Simulation summary

Formula, Space group, Case, Method, Remark, Result, measured
Fe6Rh2N, Cmmm, -, r²SCAN, -, volumetric mass density 8.50 g/cc; energy of cohesion 4.84 eV atom⁻¹; total density of states (TDOS) at EF 0.589 per eV per atom, -
BiI2Br, #62, -, r²SCAN+D4, -, conduction-band effective mass 0.71 mₑ, -
LiFeF4, #71, -, HSE, -, spin-alignment-induced bandgap narrowing in HSE06 0.28 eV; HSE06 band gap in the ferromagnetic state 4.33 eV, -
BaCo2O4, P21/m, -, HSE, -, magnetic moment 0.00 μB/atom, -
TaSe3, #11, -, r²SCAN+rVV10, -, calculated band gap Eg 0.00 eV, "band gap 0 eV (a metal, no gap)"
HgTiO3, R-3c, -, GGA-PBE, -, volumetric mass density 8.38 g/cc; energy of cohesion 4.80 eV atom⁻¹, -
BN, Fmm2, +2.4% uniaxial strain along [100], LDA, -, lowest zone-center optical phonon frequency (negative if imaginary) 758.0 1/cm, -
kyawthuite (BiSbO4), #15, -, r²SCAN, -, volumetric mass density 8.31 g/cc; signed distance to the hull of all other phases (positive above) -73 meV atom⁻¹; energy of cohesion 4.21 eV atom⁻¹, -
MoWO5, #38, -, r²SCAN, doubtful: it includes the strain energy of another functional's geometry, heat of formation -2.17 eV atom⁻¹, -
UIr2Si2, P4/nmm, -, r²SCAN, -, volume 16.8 Å3/atom, volume 16.25 Å³/atom (diffraction)
CuInS2, R-3m, -, GGA-PBEsol, doubtful, conduction-band effective mass 0.21 mₑ, CuInS2 (I-42d): electron mass 0.16 m_e
Janus SnSSe, P3m1, at 4 GPa, PBE+D3(BJ), doubtful, static dielectric constant ε0 21.0, -
Ba2ZnAs2, #72, -, r²SCAN, -, volumetric mass density 5.29 g/cc; signed distance to the hull of all other phases (positive above) -64 meV atom⁻¹; energy of cohesion 3.42 eV atom⁻¹, -
ordered AlAs0.5P0.5, #115, 1 + 1 superlattice, r²SCAN, -, calculated band gap Eg 1.58 eV, -
ordered Ta0.5Nb0.5W, #47, -, PET-OMAD-S (machine-learned potential), -, G_Hill 66.14 GPa; modulus of elasticity (Hill average) 180.7 GPa; Poisson's ratio νH in the Hill approximation 0.366; longitudinal wave velocity of the polycrystalline aggregate 4.403 km s⁻¹; transverse sound velocity vt of the polycrystalline aggregate 2.025 km s⁻¹; θD from elastic constants 266.8 K, -
InAl2BN4, #111, -, GLLB-SC, -, conduction-band effective mass 0.28 mₑ, -
BaNd2ZnO5, #140, -, r²SCAN, -, high-frequency dielectric constant ε∞ 4.44; minimum optical phonon frequency at q = 0 76 1/cm; ω_max(Γ) with LO–TO splitting 657 1/cm; average frequency ω_avg of the polar lattice vibrations 167 1/cm, -
Li, Im-3m, started as bcc, LDA, -, electronic DOS in a window of about ±0.4 eV centered on the Fermi energy 0.490 states/eV per atom, -
ThSbTe, #129, -, r²SCAN, -, "unscreened plasma frequency ωp from the r²SCAN functional 4.14 eV; r2SCAN resistivity of a square wire of width 8 nm at room temperature 41.4 uOhm cm; ρph(77 K) from Ziman's formula with r2SCAN 6.18 uOhm cm; phonon-limited (1/ρ)(dρ/dT) at room temperature from r2SCAN 0.35 % per K; τ_Drude (300 K, r2SCAN) 9.4 fs; maximum-to-minimum directional resistivity ratio 19.78", -
K2Mg3Ga3, #160, "neutral V_Mg center (next to 4 Ga and 4 K), 32-atom cell, from the pure elements", GGA-PBEsol, -, formation enthalpy -1.07 eV, -
Lu6PtCl10, P-1, -, r²SCAN+rVV10 with independent particles and HSE06's gap, -, ε∞ (IPA) 5.82; spread in the absorption edge across light polarizations 0.15 eV; theoretical maximum solar cell efficiency for a film 30 nm thick 14.0 %; abs. coeff. (589 nm) 22.08 per μm, -
beta-HGaO2, Pmn21, -, GGA-PBEsol, -, volume 7.8 Å3/atom, HGaO2 (Pnma): volume 8.19 Å³/atom (diffraction)
wurtzite ZnO, #186, -, PET-MAD-S 1.6+D3(BJ) (machine-learned potential), -, volume 11.7 Å3/atom, "volume 11.90 Å³/atom (293 K, diffraction)"
CaHgBr4, #12, -, r²SCAN+rVV10, -, conduction-band effective mass 0.38 mₑ, -